Calculated properties

Formula, Space group, Case, Theory, Result, measured
BaAgAuGa2, Imm2, -, DFT (r2SCAN), 44 component of the elastic stiffness tensor in Voigt notation 32.6 GPa; 55 component of the elastic stiffness tensor in Voigt notation 22.6 GPa; 66 component of the elastic stiffness tensor in Voigt notation 11.9 GPa, -
scheelite gadolinium niobate, -, "(112) facet, terminated by O over 2 O, from the bulk band edges", DFT (r2SCAN), surface ionisation energy 7.6 eV, -
La2AlSb4, P-4m2, -, r²SCAN+rVV10, 11 component of the elastic stiffness tensor in Voigt notation 107 GPa; 12 component of the elastic stiffness tensor in Voigt notation 49.3 GPa; 13 component of the elastic stiffness tensor in Voigt notation 41.9 GPa; 33 component of the elastic stiffness tensor in Voigt notation 71.0 GPa; 44 component of the elastic stiffness tensor in Voigt notation 41.1 GPa; 66 component of the elastic stiffness tensor in Voigt notation 47.2 GPa, -
Cr3CN2, P-6m2, -, DFT (r2SCAN), average volume per atom 8 Å3/atom, -
Ca2Mg2Cu6Zn9, R-3m, -, DFT (r2SCAN), average volume per atom 15 Å3/atom, -
HgIn4As4Se, R3m, "C on As's site, site 3a at 0 0 0.25", hybrid DFT (HSE06), trap level E_t − E_v (0/1−) 0.03 eV; trap depth E_c − E_t (0/1−) 0.27 eV, -
Ni3Ir2, R-3m, -, DFT (r2SCAN), d(log moment)/d(log volume) 1.64; bulk modulus −V(∂P/∂V) 260 GPa, -
In2Nb3S6, R32, -, r²SCAN+rVV10, E_exfol 26.7 meV/Å^2; per-atom exfoliation energy 71 meV atom⁻¹; N(E_F) of the monolayer 0.25 per eV per atom; monolayer work function 4.31 eV; layer thickness between outermost atomic planes 7.08 Å, -
Ba2InZrS5, Cmc21, -, r²SCAN+rVV10, Ba 5d partial density of states at the Fermi level per eV per Ba atom 0.044; In 5s partial density of states at the Fermi level per eV per In atom 0.17; In 5p partial density of states at the Fermi level per eV per In atom 0.039; Zr 4d partial density of states at the Fermi level per eV per Zr atom 0.82; S 3p partial density of states at the Fermi level per eV per S atom 0.049, -
cubic GaV4S8, -, -, HSEsol, calculated E_g^dir 1.24 eV, "band gap 0.26 eV (cubic lacunar spinel, single crystal, 300 K, infrared reflectivity)"
Tb3Au5Zn, Cmcm, -, DFT (r2SCAN), Tb 5d PDOS per atom integrated over occupied states 2.3; Tb 5d-band center vs. E_F (occupied states) -2.80 eV; Au 5d PDOS per atom integrated over occupied states 9.6; Au 5d-band center vs. E_F (occupied states) -5.02 eV; Zn 3d PDOS per atom integrated over occupied states 10; Zn 3d-band center vs. E_F (occupied states) -7.61 eV, -
HfMo2, Fd-3m, -, DFT (r2SCAN), free-carrier plasma frequency 5.1 eV; Fermi velocity v_F (rms) 0.62 ×10⁶ m/s; sum of the spin-up and spin-down DOS at the Fermi energy 0.47 per eV per atom; EPC constant λ 0.28; electron–phonon transport coupling constant λ_tr 0.28; energy below which phonons contribute 50% of the transport coupling constant λ_tr 22 meV, -